- zinc-blende GaAs [F-43m]: BEEF-vdW mean atomic volume 24.2 Å^3/atom [lab value: volume = 22.59 Å³/atom (diffraction)]
- L12 Pd3Pt: DFT (r2SCAN) mean atomic volume 15.0 Å^3/atom
- GaAuSe2 [No. 84]: DFT-PBEsol mean atomic volume 29.1 Å^3/atom
- Cu2LiSbO4 [No. 15]: DFT (r2SCAN) mean atomic volume 11.8 Å^3/atom
- Ni2TaTe2 [No. 164]: DFT (r2SCAN) mean atomic volume 21.6 Å^3/atom [lab value: Ni2TaTe2 (Pnma): volume = 19.68 Å³/atom (diffraction)]
- ordered SrHgP0.5As0.5 [No. 187]: DFT-PBEsol mean atomic volume 25.4 Å^3/atom
- Ba2ZnN2 [I4/mmm]: rev-vdW-DF2 mean atomic volume 22.2 Å^3/atom [lab value: volume = 22.51 Å³/atom (diffraction)]
- ordered Ti0.8Zr0.2Se2 [No. 164]: rev-vdW-DF2 mean atomic volume 22.1 Å^3/atom
- InAgSr [No. 44], under biaxial strain of -0.75% in the (001) plane: DFT-PBEsol mean atomic volume 26.3 Å^3/atom
- Mg3Cs2Br8 [No. 12]: r2SCAN+rVV10 mean atomic volume 34.5 Å^3/atom
- C18H4Cl4As4S4 [No. 2], +3% uniaxial deformation along [001]: r2SCAN+D4 mean atomic volume 16.2 Å^3/atom
- AgFeCaSi2 [No. 119]: DFT (r2SCAN) (remark: not the ground state; doubtful) mean atomic volume 17.8 Å^3/atom
- Rh3Ni7Ca2 [No. 191]: DFT (r2SCAN) mean atomic volume 14.6 Å^3/atom
- ordered BaHf0.5Zr0.5S3 [No. 225]: r2SCAN+rVV10 mean atomic volume 24.9 Å^3/atom
- ZnCu2SiS4 [No. 7], -2% uniaxial deformation along [100]: DFT (r2SCAN) mean atomic volume 17.8 Å^3/atom [lab value: unstrained ZnCu2SiS4 (Pmn21): volume = 18.26 Å³/atom (296 K, diffraction)]
- Zr4SSe6Te [P3m1]: HSE06+D3(BJ) mean atomic volume 23.9 Å^3/atom
- AlGaZnSeTe3 [No. 1]: hybrid DFT (HSE06) mean atomic volume 29.4 Å^3/atom
- Ir2Sc3YMg4 [No. 38], under biaxial strain of -2.25% in the (010) plane: PET-OMAD-S (machine-learned potential) mean atomic volume 20.5 Å^3/atom
- CdAgPu [No. 187]: DFT (r2SCAN) mean atomic volume 22.4 Å^3/atom
- NaGaBr4 [Pnma]: r2SCAN+rVV10 mean atomic volume 30.9 Å^3/atom
- AgK2Cl [No. 63]: DFT (LDA) mean atomic volume 30.3 Å^3/atom
- Sc2ZrAgO [P4/mmm]: DFT (r2SCAN) mean atomic volume 17.1 Å^3/atom
- TiAg2CaS4 [No. 121]: DFT (r2SCAN) mean atomic volume 24.3 Å^3/atom
- PdNiSrAs2 [No. 139]: DFT (r2SCAN) mean atomic volume 18.4 Å^3/atom